Simulation summary

MACE-MPA-0 (machine-learned potential) gives rock-salt MoC a ΔE_f of 0.17 eV per atom. In experiments on MoC (phase not stated), the formation enthalpy is -8.368 kJ/mol, or -0.04336 eV/atom (298 K).

r2SCAN+rVV10 gives a film of trigonal silica (01-11) on orthorhombic ScAlN₂ (010) [wurtzite (10-10)], fit 3 a d_min (film–substrate) of 1.72 Å.

HSE06 hybrid DFT gives Ta₂O₅ (Pnma) a calculated direct gap E_g^dir of 4.56 eV and a calculated E_g (with SOC) of 4.49 eV. Experiment gives Ta2O5 (Amm2) a band gap of 4.0 eV (powder, diffuse reflectance).

r2SCAN meta-GGA predicts that Rb₂Al₂O(PO₄)₂ (P-1) has a calculated band gap of 5.64 eV.

r2SCAN meta-GGA predicts that InTiS₂ (P6₃/mmc) has a ΔE_f of -1.15 eV per atom.

r2SCAN, harmonic predicts that K₂PdO₂ (Immm) has a min. optical phonon freq. at Γ (DFT-r2SCAN, neg. if imag.) of 101 cm^-1, a maximum Γ-point phonon frequency ω_max (r²SCAN, no non-analytic term correction) of 520 cm^-1, a min. cell-doubling phonon freq. (r2SCAN, imaginary as negative) of 35 cm^-1, a largest imaginary phonon frequency (r2SCAN, given as negative, 0 if none) of 0 cm^-1, a highest r2SCAN phonon frequency of 604 cm^-1 and a phonon DOS centroid (r2SCAN) of 243 cm^-1.

r2SCAN meta-GGA gives VRh₆Zn (P4/mmm) a D(E_F) of 1.06 per eV per atom.

r2SCAN meta-GGA gives HfH₂S (R3m) an rms vibrational amplitude of hafnium along a single axis at T = 0 K of 0.028 Å, an rms vibrational amplitude of hydrogen along a single axis at T = 0 K of 0.128 Å and an rms vibrational amplitude of sulfur along a single axis at T = 0 K of 0.044 Å.

r2SCAN meta-GGA gives Sr3TiIrO7 (I4mm) a volume dependence of the magnetic moment, ∂ln m/∂ln V of 1.06 and a bulk modulus of elasticity of 158 GPa.

r2SCAN+rVV10 predicts that C₁₃H₁₉N₃O₂ (P2₁) has an average Bader volume of C of 8.1 Å³, an average Bader volume of H of 6.8 Å³, an average Bader volume of O of 13.7 Å³ and an average Bader volume of N of 12.5 Å³.

r2SCAN meta-GGA gives the (210) face of cubic perovskite LaTiO₃ (terminated by a half layer of TiO₂, with LaO beneath) a work function Φ of 3.35 eV.

r2SCAN+U gives the (110) surface of ScZrMoO6 (P42nm) (ending in O over 2 O) a position of filled surface states above the valence band edge of 0.51 eV and a mean of the two principal surface stresses (tension positive) of 1.0 N/m.